| compound | space group | method | formation energy per atom [eV atom⁻¹] | measured |
|---|---|---|---|---|
| MgGa2 | Cmmm, orthorhombic | DFT (r2SCAN) | -0.07 | MgGa2 (phase not stated): formation enthalpy -34.2 kJ/mol (referred to solid Mg and solid Ga) |
| BaCa2Ti2H14 | I4/mmm, tetragonal | DFT (r2SCAN) | -0.58 | - |
| MnH2F4 | Fdd2, orthorhombic | r2SCAN+U | -2.20 | - |
| MoGe | P-6m2 | DFT (LDA) | -0.14 | - |
| CaY2Ir | Pnma, orthorhombic | DFT (r2SCAN) | -0.48 | - |
| Sc2ZrAs2Se2 | C2/m, monoclinic | r2SCAN+rVV10 | -1.55 | - |
| Ni4Al3Si5 | P-43m | DFT (r2SCAN) | -0.51 | - |
| NiCrP | P-62m, hexagonal | PET-OMat-S (machine-learned potential) | -0.34 | - |
| TiMo5Pt2 | P-4m2 | PET-OMat-S (machine-learned potential) | -0.24 | - |
| HfSnS4 | I-4, tetragonal | PET-OMAD-S (machine-learned potential) | -0.73 | - |
| IrBeSi | F-43m | DFT (r2SCAN) | -0.42 | - |
| CsAu4Cd4 | P4/mmm, tetragonal | r2SCAN+rVV10 | -0.16 | - |
| MgZnSn | F-43m, cubic | DFT (LDA) | -0.14 | - |
| Li2CrO4 | I-42m, tetragonal | DFT-PBE | -2.04 | Li2CrO4 (R-3): formation enthalpy -1389 kJ/mol (298.15 K, National Bureau of Standards evaluation of thermochemical measurements) |
| Hf3N2Cl2 | R3m, rhombohedral | r2SCAN+rVV10 | -1.81 | - |
| ScH | Fm-3m | DFT (r2SCAN) | -0.36 | - |
| LiAlSi | P4/nmm, tetragonal | PBE+D3(BJ) | -0.16 | - |
| Na2CuNiO4 | P2/m, monoclinic | r2SCAN+U | -1.25 | - |
| NbCo4Al3Ge | R3m, rhombohedral | DFT (r2SCAN) | -0.39 | - |
| LiYTe2 | R-3m, rhombohedral | hybrid DFT (HSE06) | -1.52 | - |
| Li4Mo5O10 | P-1, triclinic | r2SCAN+U | -2.01 | - |
| ZrTaCN | P3m1, trigonal | revPBE | -1.00 | - |
| ZrMoP4 | Cm, monoclinic | DFT (r2SCAN) | -0.70 | - |
| ordered Mg0.5Cd0.5Pd | P4/mmm, tetragonal | DFT (r2SCAN) | -0.60 | - |